Computed values

1. Fr2KGa3F12 (R-3m): r²SCAN volume 16.6 Å^3/atom
2. SbTe<sub>2</sub>Se<sub>3</sub> (Pm, no. 6): DFT-LDA volume 26.5 Å^3/atom
3. Bi<sub>2</sub>GaSe<sub>4</sub> (R-3m, no. 166): optB88-vdW volume 27.2 Å^3/atom
4. LaIn<sub>3</sub> (Pm-3m, no. 221): r²SCAN volume 27.1 Å^3/atom
5. CaFe2O4-type BaDy<sub>2</sub>O<sub>4</sub>: PBE0 volume 15.5 Å^3/atom
6. Ba<sub>3</sub>Ti<sub>2</sub>O<sub>7</sub> (I4/mmm, no. 139): rigid-ion Morse (force field) volume 14.3 Å^3/atom
7. CsZn2PuBr8 (R-3): r²SCAN+U volume 34.3 Å^3/atom
8. SrBe3O4 (P-62c): r²SCAN volume 10.2 Å^3/atom [lab value: volume 10.21 Å³/atom (diffraction)]